DFT results

In experiments on GaAlO3 (alloy, R-3c), the band gap is 6.45 eV (film, XPS energy-loss onset). β-GaAlO₃ (under biaxial strain of +2.4% in the (010) plane) was studied in GGA-PBE, where its calculated min. direct gap equals 2.768 eV.

Within HSE06@PBE, AlBN₂ (space group P4̄m2) is found to have a calculated min. direct gap of 4.488 eV.